r²SCAN+U gives TaCe3O6Br3 (space group P63/m, No. 176) a cell volume per atom of 16.8 Å^3/atom.
HSE06 gives a C_Ga center in Ga3Os (space group P42/mnm, No. 136) (site 4c at 0 0.5 0) an ε(+1/0) − Ev of 1.14 eV and an Ec − ε(+1/0) of 0.01 eV.
When InNaTe2 (I4/mcm) is measured, the volume is 31.53 Å³/atom (diffraction). optB86b-vdW predicts that InNaTe2 (space group I4/mcm, No. 140) has a cell volume per atom of 30.8 Å^3/atom.
r²SCAN+rVV10 predicts that RbHI3 (space group C2/m, No. 12) has an E above hull of 82 meV atom⁻¹, a cohesive energy of 2.15 eV per atom, a theoretical density of 3.65 g/cc and an energy of formation including the spin-orbit interaction of -0.632 eV per atom.
r²SCAN gives BiNiIO6 (space group P-31c) a r.m.s. amplitude of thermal vibration of Bi along the c-axis at T = 298 K of 0.076 Å, a Bi RMS displacement ⊥ c at 298 K of 0.080 Å, a r.m.s. amplitude of thermal vibration of Ni along the c-axis at T = 298 K of 0.084 Å, a Ni RMS displacement ⊥ c at 298 K of 0.065 Å, a r.m.s. amplitude of thermal vibration of I along the c-axis at T = 298 K of 0.066 Å and an I RMS displacement ⊥ c at 298 K of 0.057 Å.
r²SCAN gives the (130) facet of CuTi3O (space group Cmcm, No. 63) (outermost layer Cu, subsurface 3 Ti) a γ_surf of 1.86 J/m2.
r²SCAN gives ZnCo5 (space group C2/m, No. 12) an elastic constant C44 of 65.9 GPa, an elastic constant C55 of 120 GPa, an elastic constant C66 of 140 GPa, an elastic constant C15 of -55.8 GPa, an elastic constant C25 of 22.4 GPa and an elastic constant C35 of 35.6 GPa.
r²SCAN predicts that Al3Nb12Sb (space group Pmmm, No. 47) has a DOS(EF) (with SOC) of 1.29 per eV per atom.
r²SCAN+rVV10 gives I4/m Ti5Se4(100) on F-43m VFeSb(110) (remark: this method failed a lab check: work of separation) an ideal work of separation (W_sep) of 1.88 J/m2.
r²SCAN predicts that VZr2Si (space group P4/nmm, No. 129) has an E_f of -0.53 eV per atom.
r²SCAN gives Ga4AsP3 (space group P-43m) a ⟨ħω_LO⟩ of 46 meV.
r²SCAN gives KTeOF3 (space group P21, No. 4) a switching energy barrier ΔE (upper limit) of 96.3 meV atom⁻¹, an upper bound to the double-well depth of the polar distortion of 76.4 meV atom⁻¹, an upper bound on the theoretical polarization switching field of 58.0 MV/cm and an excess energy of the non-polar reference phase over the polar crystal of 96.3 meV atom⁻¹.
r²SCAN gives SrO2 (space group C2/c, No. 15) a K/G of 2.31, a longitudinal speed of sound of 5.16 km s⁻¹, a transverse acoustic velocity of 2.70 km s⁻¹, a mean acoustic wave velocity of 3.03 km s⁻¹, a TD of 368 K and a theoretical minimum κL of 0.98 W/(m K).
r²SCAN with HSE06 band edges gives a V_Mg center in ZnMg2S3 (space group Cc, No. 9) (site 4a at 0 0.08 0) (remark: further charges may be stable) an emission FWHM at 300 K for electron capture in charge state -1 of 0.41 eV.
r²SCAN+rVV10 predicts that Fm-3m LaMg3(110) on P42/nmc ZrO2(100) has a minimum interfacial distance of 2.12 Å and an interface dipole potential of 1.20 eV.
rVV10 predicts that Au2CS3 (space group P21/m, No. 11) has a min. optical phonon freq. at Γ (imag. as negative) of 17.17 cm⁻¹.
PET-OMat-S+D3(BJ) (machine-learned potential) gives Sb3AsSe6 (space group P21/m, No. 11) an E_f of -0.19 eV per atom.
r²SCAN predicts that AlRuHfSc (space group P4mm, No. 99) has a 450 nm reflectance of 55 %, a 550 nm reflectance of 56 %, a 633 nm reflectance of 55 % and a 650 nm reflectance of 55 %.
PBEsol predicts that the (10-11) facet of In4Rh3 (space group R-3m, No. 166) (11.5 Å film) has an electron work function of 4.22 eV.
r²SCAN gives SnFeOS (space group P4/nmm, No. 129) a 2p-projected electron count per O site in the occupied bands of 5.2, a DOS-weighted average of E − EF over occupied O 2p states of -5.40 eV, a 3p-projected electron count per S site in the occupied bands of 4.6 and a DOS-weighted average of E − EF over occupied S 3p states of -4.15 eV.
Experiment gives KZn4B3O9 (P2/c) a volume of 12.70 Å³/atom (diffraction). revTPSS gives KZn4B3O9 (space group P2/c, No. 13) a cell volume per atom of 13.1 Å^3/atom.
the study of a defect (r²SCAN+rVV10, against HSE06's band edges) predicts that a Cu_In center in ordered InAs0.75P0.25 (space group Pmm2, No. 25) has a defect formation energy for a midgap Fermi level, minimized over the allowed atomic chemical potentials of 1.54 eV and a ΔHf of the defect at EF = E_VBM + Eg/2 on its energetically preferred site, in its most favorable growth limit of 1.54 eV.
r²SCAN+rVV10 gives C24H28N4O4 (space group P-1, No. 2) a mh* (4° from c) of 6.4 m0 and an effective hole mass along a direction tilted 6° from the normal to the b–c plane of 38 m0.
r²SCAN+rVV10 with HSE06 band edges predicts that a HfSSe/Mo0.25W0.75Se2 van der Waals heterostructure (remark: this method failed a lab check: barrier for holes) has a valence band offset of Mo0.25W0.75Se2 with respect to HfSSe of 0.821 eV.